At the DFT (r2SCAN) level, Ruddlesden-Popper Ba<sub>2</sub>ZrO<sub>4</sub> shows an optical dielectric constant of 4.16.

According to DFT-PBEsol, cubic ordered K<sub>0.75</sub>Na<sub>1.25</sub>S (P-43m) (remark: doubtful: the cell is unstable against strain in DFT) has a G<sub>H</sub> of 7.22 GPa, a Young's modulus (Voigt–Reuss–Hill average) of 19.76 GPa, a Poisson's ratio (Voigt–Reuss–Hill average) of 0.369, a polycrystalline longitudinal sound velocity of 4.325 km/s, a polycrystalline transverse sound velocity of 1.969 km/s and a Debye temperature from elastic constants of 220.8 K.

According to DFT-PBEsol, orthorhombic TiTaW<sub>2</sub> (Cmm2) has a bulk resistivity at room temperature of 26 uOhm cm.

According to DFT (r2SCAN), NaAu2Si2 (I4/mmm) has a net magnetic moment μ of 0.0 μB/atom.

According to DFT (r2SCAN), BaCu4Al (Cmmm) has a crystal density of 6.58 g/cm^3, a ΔE vs. competing phases of 111 meV atom⁻¹ and a Fermi-level density of states of 0.43 per eV per atom.

At the r²SCAN+rVV10 level, rock-salt YSb (Fm-3m) shows a D(E) averaged from about 0.4 eV below to about 0.4 eV above E<sub>F</sub> of 0.124 states/eV per atom.

At the DFT (r2SCAN) level, Li2CdGeO4 (I-42m) shows a hydrostatic piezoelectric strain constant of 0.0 pC/N, a max. piezoelectric shear coefficient d<sub>shear</sub> of 18.3 pC/N and a maximum thickness-shear electromechanical coupling coefficient k² of 14.3 %.

At the DFT (r2SCAN) level, orthorhombic BaTi<sub>3</sub>Bi<sub>4</sub> (Fmmm) shows a mean atomic volume of 27 Å³/atom.

According to r²SCAN, of the electrons alone, at long wavelengths, monoclinic BiHg<sub>4</sub>Se<sub>2</sub>Cl<sub>5</sub> (P2<sub>1</sub>/c) has a n<sub>max</sub> − n<sub>min</sub> of 0.243 and an optical refractive index of 2.282.

At the DFT (r2SCAN) level, hexagonal Mo<sub>2</sub>Mn<sub>3</sub>Si (P6<sub>3</sub>/mmc) shows a crystal density of 8.22 g/cm^3, a ΔE vs. competing phases of 47 meV atom⁻¹, an E<sub>coh</sub> per atom of 4.42 eV per atom and a Fermi-level density of states of 0.75 per eV per atom.

According to DFT-PBE, tetragonal YMgGa (P4/nmm) has a mean atomic volume of 23 Å³/atom. Experimentally, YMgGa (P-62m) has a volume of 22.47 Å³/atom (293 K, diffraction).

According to hybrid DFT (HSE06), orthorhombic MnFe<sub>2</sub>O<sub>4</sub> (Imma) has a calculated band-gap energy of 1.3 eV. As measured, MnFe2O4 (Fd-3m) has an optical gap of 1.5 eV (nanostructure, 6 nm, diffuse reflectance).